r²SCAN run on Hf₉W₄Ni [P6₃/mmc, #194] finished: minimum Hf–Ni interatomic distance = 2.57 angstrom, W–W nearest-neighbor distance = 2.69 angstrom, minimum Hf–W interatomic distance = 2.90 angstrom
HSE run on Eu₂ZnVO₂Se₂ [P3m1, #156] finished: calculated smallest direct band-gap energy Eg,dir = 1.12 eV
r²SCAN run on Nb2Cr3Al [R-3m] finished: Drude plasma energy = 4.3 eV, RMS Fermi speed = 0.42 ×10⁶ m/s, N(EF) for both spins = 0.54 per eV per atom, electron-phonon interaction constant λel-ph = 0.31, λtr = 0.31, λtr-weighted median phonon energy = 24 meV
r²SCAN run on Hf2Pt2Cu2InAl [P-4m2] finished: interband part of Im ε(ω) at a photon energy of 0.5 eV = 3.9, interband part of Im ε(ω) at a photon energy of 0.75 eV = 1.8, interband part of Im ε(ω) at a photon energy of 1 eV = 15, interband part of Im ε(ω) at a photon energy of 1.25 eV = 41, interband part of Im ε(ω) at a photon energy of 1.5 eV = 34, interband part of Im ε(ω) at a photon energy of 2 eV = 15
r²SCAN run on ScMoFe₄ [F4̄3m, #216] finished: saturation magnetization = 1.17 T, P(EF) = 43 %
GGA-PBEsol run on Zn₃Sb₂O₆ [P2₁/c, #14] finished: Sb–neighbour distance averaged over the 3 closest atoms = 1.976 angstrom
r²SCAN run on chalcopyrite zinc germanium arsenide [I4̄2d, #122], +3.6% equibiaxial strain in (001), other strain components zero (remark: doubtful: the gap is so narrow that the bands may be crossed or inverted) finished: calculated band gap = 0.08 eV [expt.: unstrained ZnGeAs2 (I-42d): band gap 1.15 eV]
HSE06 + SOC run on Cu2ZnGeTe2S2 [C2], holes finished: Seebeck coefficient (1e+18 cm⁻³ doping, 900 K) = 556 μV K⁻¹, Seebeck coefficient (1e+19 cm⁻³ doping, 900 K) = 488 μV K⁻¹, Seebeck coefficient (1e+20 cm⁻³ doping, 900 K) = 299 μV K⁻¹, Seebeck coefficient (1e+21 cm⁻³ doping, 900 K) = 143 μV K⁻¹
r²SCAN run on BaPdZnIn [R3m, #160] finished: Ba 5p orbital occupancy per atom = 6.0, occupied Ba 5p band centre relative to EF = -14.04 eV, Pd 4d orbital occupancy per atom = 9.5, occupied Pd 4d band centre relative to EF = -2.90 eV, Zn 3d orbital occupancy per atom = 10, occupied Zn 3d band centre relative to EF = -7.32 eV
r²SCAN+rVV10 run on TiO₂-Ta₂O₅-Lu₂O₃ glass (23.7 mol% Ta₂O₅ and 4.5 mol% Lu₂O₃, balance TiO₂) (remark: a learned potential made the glass; this method failed its lab check; its conductivities tend to be low) finished: Allen–Feldman thermal conductivity κAF at T = 100 K = 0.391 W m-1 K-1, Allen–Feldman thermal conductivity κAF at T = 150 K = 0.554 W m-1 K-1, Allen–Feldman thermal conductivity κAF at T = 200 K = 0.676 W m-1 K-1, Allen–Feldman thermal conductivity κAF at T = 250 K = 0.766 W m-1 K-1, Allen–Feldman thermal conductivity κAF at T = 400 K = 0.918 W m-1 K-1, Allen–Feldman thermal conductivity κAF at T = 500 K = 0.968 W m-1 K-1
r²SCAN run on CaAg₅Zn₇ [Imm2, #44] finished: V/N = 17.2 Å3/atom
r²SCAN+U run on Ca₂CoHfO₆ [P2₁/c, #14] finished: convex hull distance ΔE_hull = 68 meV/atom, calculated density = 6.07 g/cm³, E_form (SOC) = -2.800 eV per atom
r²SCAN run on Sr7Sn(BO3)6 [R-3], at 300 K finished: median MFP of heat-carrying phonons = 9.9 nm, κ-weighted median phonon speed = 2.6 km/s, median lifetime of heat-carrying phonons = 4.0 ps
r²SCAN run on Pt3Ag3Au [P63/m] finished: Drude plasma frequency = 4.34 eV, Fermi velocity vF (rms) = 5.42 ×10⁵ m/s, product of electrical resistivity ρ and carrier mean free path λ = 15.3 ×10⁻¹⁶ Ω m², plasma frequency along the direction where it is lowest = 3.93 eV, maximum Drude plasma frequency = 5.05 eV, best-axis ρλ = 10.4 ×10⁻¹⁶ Ω m²
r²SCAN+D4 run on Na₂TeSOF₄ [Cm, #8] finished: direction-averaged hole mass mh (harmonic mean) = 3.147 m_0
r²SCAN run on SrCd5Bi4 [P-3m1], +1% uniaxial strain along [11-20] finished: unit-cell parameter a = 4.750 angstrom, lattice parameter c = 15.81 angstrom, calculated density = 7.922 g/cm³, average nearest-neighbour interatomic distance = 3.047 angstrom, minimum distance from Cd to its nearest neighbors = 2.973 angstrom, maximum first-shell bond length around cadmium = 3.374 angstrom
r²SCAN run on Ca₂Mg₃Ga [R3̄m, #166] finished: Mg–Mg nearest-neighbor distance = 3.00 angstrom, minimum Mg–Ga interatomic distance = 3.02 angstrom, minimum Ca–Mg interatomic distance = 3.51 angstrom
r²SCAN+rVV10 shifted to the HSE06 gap run on CsErGeTe₃ [P2₁/m, #11] (remark: 4f levels left out) finished: calculated absorption onset energy minus bandgap = 0.25 eV, direct absorption onset at α = 10 μm⁻¹ = 1.84 eV, direct-transition absorption coefficient α(589 nm) = 15 per μm, theoretical maximum power conversion efficiency of a 0.5 μm thick solar cell from direct absorption = 24.1 %
r²SCAN run on Sr₅Pt₂Ga₅ [C2/m, #12] finished: V/N = 27.8 Å3/atom
B3PW91 run on CsSbSeTe [R3m, #160] finished: calculated band gap = 1.61 eV
HSE run on RbCr₅Se₈ [C2/m, #12] finished: optical permittivity ε_opt = 9.83, optical refractive index = 3.14, double refraction = 0.433, normal-incidence reflectance below the band gap = 0.267, electronic dipole polarizability = 55.0 Å³ per formula unit
LDA run on InGaSb2 [P-4m2] finished: V/N = 30.7 Å3/atom
r²SCAN+rVV10 run on La₄SbAsS₂ [P2/m, #10] finished: V/N = 28.6 Å3/atom
HSE run on Sr₂TmTaO₆ (001) [P2₁/c, #14], terminated by 2 O, with TmTa beneath, from the bulk band edges (remark: 4f levels left out) finished: surface electron affinity χ = 1.20 eV